Simulation summary

KCuZrTeS2 (Cmcm) by r²SCAN+rVV10 => ΔEf -1.3 eV/atom
Ni6AlAs (P4/mmm, no. 123) by PBEsol => ΔEf -0.4 eV/atom
LaYTa2O8 (P2, no. 3) by vdW-DF-cx => ΔEf -3.4 eV/atom
LiIn2CrF6 (Fm-3m, no. 225) by r²SCAN+U => ΔEf -2.6 eV/atom
MoCoSi (Pnma) by TM (remark: doubtful: it includes the strain energy of another functional's geometry) => ΔEf -0.6 eV/atom
Pd8Al2S (C2/m, no. 12) by r2SCAN => ΔEf -0.5 eV/atom
NiPt (I41/amd, no. 141) by r2SCAN => ΔEf -0.1 eV/atom [expt.: NiPt (P4/mmm): formation enthalpy = -19 kJ/mol (298 K, calorimetry)]
Pr2(HPO3)3·H2O (P21/c, no. 14) by r2SCAN => ΔEf -2.2 eV/atom
LaPdAs (P-6m2, no. 187) by SOGGA => ΔEf -1.2 eV/atom
PrGdV2O8 (I-4m2) by r2SCAN => ΔEf -3.2 eV/atom
MgAu2Sn (Pm, no. 6) by r2SCAN => ΔEf -0.3 eV/atom
Ti2TaC3 (P4/nmm, no. 129) by r2SCAN => ΔEf -0.9 eV/atom
Cr12Ga2Sn (I4/m, no. 87) by OFR2 (remark: doubtful: it includes the strain energy of another functional's geometry) => ΔEf 0.1 eV/atom
PbIn2UCl8 (P2/m) by r²SCAN+rVV10 => ΔEf -1.6 eV/atom
BaCa2Zn2 (P21/m, no. 11) by r2SCAN => ΔEf -0.1 eV/atom
Pu2Rh3Ga (R-3m, no. 166) by r2SCAN => ΔEf -0.8 eV/atom
PaOI (C2/m, no. 12) by r²SCAN+rVV10 => ΔEf -2.4 eV/atom
Tl2CdTe2 (Ibam, no. 72) by r²SCANh => ΔEf -0.4 eV/atom
PbGa2Cl6 (C2/c) by r²SCAN+rVV10 => ΔEf -1.2 eV/atom
Pd5CuZn6 (Cmmm, no. 65) by r2SCAN => ΔEf -0.5 eV/atom
KRuBr6 (F-43m, no. 216) by r²SCAN+rVV10 => ΔEf -0.7 eV/atom
Y2CuPd (Fm-3m) by vdW-DF3-opt2 => ΔEf -0.6 eV/atom
η-Ta2N3 (Pnma, no. 62) by LDA (remark: doubtful: it includes the strain energy of another functional's geometry) => ΔEf -1.5 eV/atom
AlB3N3Sb (Cm) by PET-OMat-S (machine-learned potential) => ΔEf -0.4 eV/atom
Ba2Si (dibarium silicide) (Pnma, no. 62) by HSE06 => ΔEf -0.4 eV/atom [expt.: formation enthalpy = -107 kJ/mol (powder, Knudsen effusion vapour pressures)]
CsLi2As (Pmmn, no. 59) by r²SCAN+rVV10 => ΔEf -0.7 eV/atom
Zr2V3Co (R-3m, no. 166) by r2SCAN => ΔEf -0.1 eV/atom
Fe3Al4 (I4/mmm) by r2SCAN => ΔEf -0.2 eV/atom
Pd2AgCu3 (I4/mmm) by HSE06 => ΔEf -0.2 eV/atom
C10H8Br2Cl2CuN2 (P21/c, no. 14) by r²SCAN+rVV10 => ΔEf -0.1 eV/atom
C11H21N2O5P (P21, no. 4) by r²SCAN+rVV10 => ΔEf -0.4 eV/atom
Fr2CsAuF6 (Fm-3m, no. 225) by PBEsol => ΔEf -2.0 eV/atom